Computed values

r2SCAN+rVV10 gives Ba3Ca2As4 (C2/m) a colour CIELAB (L*) of 66, a colour CIELAB (a*) of -2, a colour CIELAB (b*) of -2 and a colour CIELAB (C*) of 3.

r2SCAN gives rock-salt InN (Fm-3m) (+3% uniaxial strain along [110]) a lowest optical phonon at the zone centre (negative if imaginary) of 224.1 cm⁻¹.

r2SCAN gives Li2CdSiS2Se2 (Pm) a density of 3.531 g/cm³, a mean distance to the nearest neighbour of 2.298 Å, a lattice constant a of 6.873 Å, a lattice constant b of 7.940 Å, a lattice constant c of 6.880 Å and a β of the conventional cell of 109.5 °.

r2SCAN gives Nb2Se (C2/m) a mean Bader basin volume (Nb) of 16.5 Å³ and a mean Bader basin volume (Se) of 23.3 Å³.

r2SCAN predicts that neutral Vac_S in wurtzite-stannite Cu2ZnGeS4 (site 2a at 0 0.34 0.87, S-rich) has a formation energy of 2.30 eV.

PET-OMAD-S (machine-learned potential) predicts that LiNbPt2 (P4/mmm) has a lowest optical phonon at the zone centre (negative if imaginary) of 94.99 cm⁻¹.

r2SCAN+U predicts that Y2CoMnO6 (P21/c) has an electron density of states mass of 2.9 m_e, an effective density of conduction states at 300 K of 1.2e+20 per cm³, a distance to the next conduction band of its spin of 0.00 eV, a distance to the conduction bottom of the other spin of 0.88 eV, a hole mass of 3.4 m_e and a hole density of states mass of 4.1 m_e.

r2SCAN+rVV10 gives a film of tetragonal W2B(001) on tetragonal K2MgH4(001) a shortest distance across of 1.78 Å and an interface dipole of 4.26 eV.

r2SCAN gives the CaGe(PO4)2(11-2) surface (C2/m) (top layer O, then O, from the bulk band edges) a surface ionization energy of 8.18 eV.

HSE06 gives cubic InP(100) with a cubic CdSe(100) overlayer, coincidence cell 2 a valence offset (film less substrate) of -0.16 eV.

r2SCAN+rVV10 gives Co2Se (Cmcm) a mean Bader basin volume (Co) of 11.0 Å³ and a mean Bader basin volume (Se) of 25.0 Å³.

r2SCAN+rVV10 with HSE06 band edges gives hexagonal BN(0001) with a trigonal HfSe2(0001) overlayer a valence offset (film less substrate) of 0.95 eV and a conduction offset (film less substrate) of -3.57 eV.

r2SCAN with HSE06 band edges gives F_O in orthorhombic perovskite LaYO3 (site 8d at 0.19 0.57 0.69, in the growth that favours it most) (remark: further charges may be stable) a formation energy with Fermi level at valence band top (charge +1) of -3.98 eV, a formation energy with Fermi level at valence band top (charge 0) of 1.35 eV and a formation energy with Fermi level at valence band top (charge -1) of 6.68 eV.

r2SCAN predicts that ZrSi2 (Pnma) has a reflectance (450 nm) of 51 %, a reflectance (550 nm) of 52 %, a reflectance (633 nm) of 53 % and a reflectance (650 nm) of 53 %.

PBEsol+U gives Hg2Mn2SF6 (Fd-3m) (remark: has imaginary modes) an electronic permittivity of 3.92, an ionic permittivity of 20.0, a refractive index of 1.98, a birefringence of 0.000, a reflectance below the gap of 0.108 and an electronic polarisability of 19.5 Å³ per formula unit.

r2SCAN gives Cu5Au (Cm) a plasma frequency of 7.57 eV, a rms Fermi velocity of 9.52 ×10⁵ m/s, a resistivity times mean free path of 8.65 ×10⁻¹⁶ Ω m², a lowest plasma frequency of 6.98 eV, a highest plasma frequency of 8.01 eV and a resistivity times mean free path along best axis of 8.30 ×10⁻¹⁶ Ω m².

r2SCAN predicts that CeAu2ZnGe (I4mm) has a states at Fermi level with spin-orbit coupling of 0.42 per eV per atom.

r2SCAN+rVV10 gives the (111) surface of Ba3P2 (Ia-3) (ending in 3 Ba over 3 Ba and 3 Ba) an empty surface states below conduction bottom of 0.28 eV and a tensile surface stress averaged over directions of 0.5 N/m.

r2SCAN+U predicts that Cs4CdNi3F12 (R-3m) has a bulk over shear modulus of 2.18, a longitudinal sound speed of 4.09 km/s, a transverse sound speed of 2.18 km/s, a mean sound speed of 2.43 km/s, a Debye temperature of 284 K and a minimum lattice thermal conductivity of 0.72 W/(m K).

r2SCAN predicts that Cu3GeSeS3 (Cm) has a colour CIELAB (L*) of 56, a colour CIELAB (a*) of -2, a colour CIELAB (b*) of 5 and a colour CIELAB (C*) of 6.

PBEsol gives TaAg2In (P4mm) a lowest optical phonon at the zone centre (negative if imaginary) of 76.99 cm⁻¹, a resistivity from phonons at 300 K (in the basal plane) of 13.00 μΩ cm, a resistivity from phonons at 300 K (along c) of 19.09 μΩ cm, an electron-phonon coupling constant λ of 0.256 and an electrons' mean free path at 300 K of 10.68 nm.

r2SCAN predicts that Hf4MnIn3 (P4/mmm) has a plasma frequency of 4.18 eV, a rms Fermi velocity of 5.12 ×10⁵ m/s, a resistivity times mean free path of 15.9 ×10⁻¹⁶ Ω m², a lowest plasma frequency of 2.54 eV, a highest plasma frequency of 4.79 eV and a resistivity times mean free path along best axis of 12.3 ×10⁻¹⁶ Ω m².

r2SCAN gives CaPdIn5 (P4/mmm) an elastic constant (C11) of 105 GPa, an elastic constant (C12) of 28.5 GPa, an elastic constant (C13) of 39.1 GPa, an elastic constant (C33) of 91.7 GPa, an elastic constant (C44) of 23.1 GPa and an elastic constant (C66) of 25.2 GPa.

r2SCAN gives YIrIn4Ga (P4/mmm) a formation energy of -0.46 eV per atom.

r2SCAN gives La8RuRh3 (C222) an electrons per atom (filled shells, La 5d) of 2.0, a band centre from the Fermi level (filled shells, La 5d) of -1.80 eV, an electrons per atom (filled shells, La 4f) of 0.2, a band centre from the Fermi level (filled shells, La 4f) of -2.07 eV, an electrons per atom (filled shells, Ru 4d) of 7.4 and a band centre from the Fermi level (filled shells, Ru 4d) of -2.15 eV.

HSE06 gives chalcopyrite CuAlTe2(110) with a cubic GaSb(110) overlayer, coincidence cell 4 (remark: this method missed its lab check) a valence offset (film less substrate) of 0.59 eV and a conduction offset (film less substrate) of -0.87 eV.

AM05 predicts that Sr2Ge (Fm-3m) (-1.5% uniaxial strain along [111]) has a volume of 36.4 Å³ per atom. Measurements on unstrained Sr2Ge (Pnma) find a volume of 33.67 Å³/atom (diffraction).

r2SCAN gives TlNi2Se2 (I4/mmm) a Neel temperature of 266 K, a mean field temperature of 527 K, a Curie Weiss temperature of 481 K and a magnon bandwidth of 547 meV.

r2SCAN+rVV10 gives a-La22.6Zr14.5O62.9 (remark: a learned potential made the glass) a harmonic heat capacity (100 K) of 0.176 J/(g K), a harmonic heat capacity (150 K) of 0.255 J/(g K), a harmonic heat capacity (200 K) of 0.310 J/(g K), a harmonic heat capacity (250 K) of 0.348 J/(g K), a harmonic heat capacity (300 K) of 0.374 J/(g K) and a harmonic heat capacity (400 K) of 0.404 J/(g K).

r2SCAN predicts that neutral Vac_Ca in CaCu2O3 (Pmmn) (Ca-rich) has a formation energy of 7.60 eV.

rev-vdW-DF2 gives K4Cu8Nb4TeSe15 (Cm) a theoretical widest gap near the Fermi level of 1.427 eV and a theoretical gap between filled and empty levels of 1.427 eV.

HSE06+SOC gives electrons in GaRhF6 (R-3) a Seebeck coefficient at 300 K (doping 1e+18 per cm³) of -694 μV/K, a Seebeck coefficient at 300 K (doping 1e+19 per cm³) of -495 μV/K, a Seebeck coefficient at 300 K (doping 1e+20 per cm³) of -300 μV/K and a Seebeck coefficient at 300 K (doping 1e+21 per cm³) of -123 μV/K.